Simulation summary

r2SCAN+rVV10 with HSE06 band edges gives the hafnium vacancy in HfSnS3 (Pnma, orthorhombic) (remark: further charges may be stable) a zero-phonon line energy E_ZPL for capture of an electron by the defect with charge 0 of 0.84 eV and a structural relaxation energy after a defect of charge 0 captures an electron of 1.22 eV.
r²SCAN gives CoAgZn2 (P4/mmm, tetragonal) a maximum sphere-projected spin moment of 1.52 Bohr magnetons.
r²SCAN gives SrNiGeN (P4/nmm, tetragonal) an abs(C_Q) for Ni of 8.19 MHz, a highest zero-field quadrupole resonance frequency of the Ni nuclei of 4.10 MHz, an electric field gradient V_zz at Ge of -11.6 ×10²¹ V/m², an asymmetry parameter of the electric field gradient at Ge of 0.00, an abs(C_Q) for Ge of 55.0 MHz and a highest zero-field quadrupole resonance frequency of the Ge nuclei of 9.17 MHz.
GW (G₀W₀@r2SCAN) gives Gd2S3-type yttria a calculated band gap of 4.82 eV. In experiments on Y2O3 (Ia-3), the band gap is 5.6 eV (approximate value).
r2SCAN with HSE06 band edges predicts that a potassium atom occupying a barium lattice site in Ba3W2O9 (R-3c, rhombohedral) (in the growth limit that most favours this defect) has a formation energy at the VBM for charge state +1 of 1.16 eV, a formation energy at the VBM for charge state 0 of 1.46 eV and a formation energy at the VBM for charge state -1 of 2.66 eV.
the bands' velocities (r2SCAN, with PBEsol's spin-orbit correction) gives TiTaC2 (P4/mmm, tetragonal) a r²SCAN intraband plasma frequency with spin-orbit coupling correction, if any of 6.35 eV.
r2SCAN+rVV10 predicts that Y8MgS4 (I4/m, tetragonal) has a calculated band gap of 0.00 eV.
r²SCAN predicts that AuRhS2 (R-3m, rhombohedral) has an average electron effective mass of 0.37 mₑ.
r²SCAN predicts that LaAuSnS3 (Cmcm, orthorhombic) has a m_h* (harmonic average over directions) of 0.570 mₑ.
the RPA on the bulk modulus (on r2SCAN's orbitals) gives WMoRe4C4 (P-6m2, hexagonal) a random phase approximation (RPA) bulk modulus B of 395 GPa.
r2SCAN+rVV10 shifted to the HSE06 gap predicts that C13H13Cl2NO (P21) has a n (E ∥ b, λ = 589 nm) of 1.74, a n(589 nm) at 3° from c of 1.76 and a refractive index (589 nm, nearly ⊥ bc plane) of 1.85.
r2SCAN+SOC gives electrons in silver indium tungstate (P2/c, monoclinic) a thermoelectric power at 900 K and a carrier density of 1e+18 cm⁻³ of -817 μV K⁻¹, a thermoelectric power at 900 K and a carrier density of 1e+19 cm⁻³ of -618 μV K⁻¹, a thermoelectric power at 900 K and a carrier density of 1e+20 cm⁻³ of -420 μV K⁻¹ and a thermoelectric power at 900 K and a carrier density of 1e+21 cm⁻³ of -220 μV K⁻¹.
r²SCAN predicts that La4RhAg (F-43m, cubic) has a 5d-projected local density of states at the Fermi level per eV per lanthanum atom of 1.12, a 4f-projected local density of states at the Fermi level per eV per lanthanum atom of 0.097, a 4d-projected local density of states at the Fermi level per eV per rhodium atom of 0.23 and a 4d-projected local density of states at the Fermi level per eV per silver atom of 0.064.
r²SCAN predicts that GaMo4Se8 (Imm2, orthorhombic) has a μ_0M_s of 0.043 T.
r2SCAN+rVV10 gives ZnGaSnSb3 (Imm2, orthorhombic) an occupied Sn 5s band centre relative to E_F of -8.35 eV, a number of 5p electrons per tin atom in filled states of 2.4, a number of 5s electrons per antimony atom in filled states of 1.6, an occupied Sb 5s band centre relative to E_F of -9.69 eV, a number of 5p electrons per antimony atom in filled states of 3.6 and an occupied Sb 5p band centre relative to E_F of -2.99 eV.
r²SCAN gives Mg3Pd13 (Amm2, orthorhombic) an unscreened plasma frequency of 4.15 eV, an RMS Fermi velocity of 3.38 ×10⁵ m/s, a ρλ of 11.4 ×10⁻¹⁶ Ω m², a minimum plasma frequency of 3.98 eV, an ω_p,max of 4.29 eV and a resistivity scaling figure of merit ρλ for the best axis of 10.6 ×10⁻¹⁶ Ω m².
r2SCAN with HSE06 band edges gives an aluminum atom occupying a silicon lattice site in Ca3In2Si3O12 garnet (remark: further charges may be stable) a zero-phonon line energy E_ZPL for capture of an electron by the defect with charge 0 of 4.04 eV, a structural relaxation energy after a defect of charge 0 captures an electron of 1.44 eV, an avg. phonon energy (e⁻ capture at q = 0) of 57 meV, a S (Huang–Rhys, lower bound) for e⁻ capture at q = 0 of 25.0, a classical barrier for nonradiative electron capture in the 0 charge state of 1.18 eV and a photoluminescence peak energy for radiative recombination of a conduction-band electron with the defect in charge state 0 of 2.61 eV.
r²SCAN gives LaAg4Sn (F-43m, cubic) a number of 5d electrons per lanthanum atom in filled states of 2.3, an occupied La 5d band centre relative to E_F of -3.19 eV, a number of 4f electrons per lanthanum atom in filled states of 0.2, an occupied La 4f band centre relative to E_F of -2.17 eV, a number of 4d electrons per silver atom in filled states of 9.8 and an occupied Ag 4d band centre relative to E_F of -5.42 eV.
GGA-PBEsol gives InGa5B2Sb8 (R3m) (-3% uniaxial strain along [11-20], other dimensions held) (remark: without LO-TO splitting) a highest Γ-point phonon frequency of 545 1/cm.
optB88-vdW gives HfTi2SnC4 (P3m1, trigonal) a calculated band gap of 0.84 eV.
r²SCAN gives Ti4CuSi4 (C2/m, monoclinic) a bare Drude plasma energy of 2.85 eV, an unscreened plasma energy (minimum over polarisation directions) of 2.65 eV, a lowest-energy plasmon of 18.44 eV, an opaque-surface solar absorptance α_sol of 46 %, a luminous transmittance T_lum for a 10 nm thin film of 27 % and a width of the energy range where the principal components of Re ε differ in sign of 0.00 eV.
HSE predicts that Ti2ZnN (P63/mmc) has a DOS near E_F (about ±0.4 eV) of 0.349 states/eV per atom.
PBEsol+DMFT at 600 K with a fixed double counting predicts that cobalt dioxide (C2/m, monoclinic) (double counting: fixed, bands: pbesol, kelvin: 600) has a minimum of the magnetic-ion character at the VBM and at the CBM (DMFT, 0 if gapless or if the gap is set by a wide band) of 0.00 %.
r²SCAN gives Sc3RuIr2 (P-3m1, trigonal) a cell volume per atom of 16.4 Å³/atom.
r²SCAN predicts that crystalline ScTiN2 on ZrO2 (remark: a learned potential made the glass) has a vacuum work function of the separated metal slab of 2.222 eV and an unrelaxed work of separation of 1.973 J/m².
r2SCAN+U+rVV10 predicts that NH4MnPO4·H2O (Pmn2_1, orthorhombic) has an antiferromagnetic ordering temperature of 12 K, a mean-field critical temperature of 34 K, a Curie-Weiss temperature θ_CW of -46 K, a total magnon bandwidth W_mag of 3.8 meV and a maximum spin wave speed c_max of 1.4 km/s.
PBEsol+SOC gives Au2InGa2 (P6_3/mmc, hexagonal) an energy below which phonons contribute half of the electrical resistivity at 77 K of 7.5 meV.
r2SCAN+SOC predicts that FrLiSe (P4/nmm, tetragonal) has a spin splitting ΔE_VB of 0.00 meV, a VB spin-splitting coefficient α of 0.00 eV Å, a CB spin splitting of 0.00 meV and a spin-splitting coefficient α for conduction electrons of 0.00 eV Å.
rVV10 predicts that a sheet of manganese(II) fluorosulfate (P-3, trigonal) (2 monolayers) has a cleaving energy of 0.21 J/m².
HSE gives CsAgCuNbTe4 (Ama2, orthorhombic) (temperature: 300) a highest principal lattice thermal conductivity at 300 K from the Peierls–Boltzmann equation with the HSE06 hybrid functional of 0.40 W/(m K), a mean phonon thermal conductivity κ_ph at 300 K for isotopically pure material (Boltzmann transport, HSE06) of 0.26 W/(m K), a proportion of heat-carrying phonon scattering due to 4-phonon interactions at 300 K (Peierls-Boltzmann equation, HSE06 hybrid functional) of 25.4 %, a phonon mean free path at 50% cumulative lattice thermal conductivity at 300 K (BTE, HSE06) of 5.9 nm, an a-axis lattice thermal conductivity at 300 K (BTE, HSE06) of 0.24 W/(m K) and a lattice thermal conductivity along the b axis at 300 K from the Boltzmann transport equation with HSE06 of 0.13 W/(m K).
r2SCAN+D4 predicts that lithium hydride (R3m, rhombohedral) (-4.5% (0001) biaxial strain) has an ε_s of 11.0. Experiment gives unstrained LiH (Fm-3m) a static permittivity of 13.2 (298 K, lithium-6 isotope).
HSE predicts that LiIn(IO3)4 (P-1) has a calculated band gap of 4.67 eV. In the lab, it shows a band gap of 4.27 eV (optical diffuse reflectance).